crystal; symmetry; case; theory; volume [Å3/atom]; lab value
hexagonal diamond Si; P63/mmc; +1% biaxial strain in the (0001) plane; PW91; 21; unstrained Si (Fd-3m): volume = 20.02 Å³/atom (300 K, diffraction)
hexagonal FLi2Pt; P63/mmc; -; r2SCAN+rVV10; 11; -
trigonal CNNbV; P3m1; -; GGA-PBEsol; 10; -
HfV2S4; Pmna; -; r²SCAN; 18; -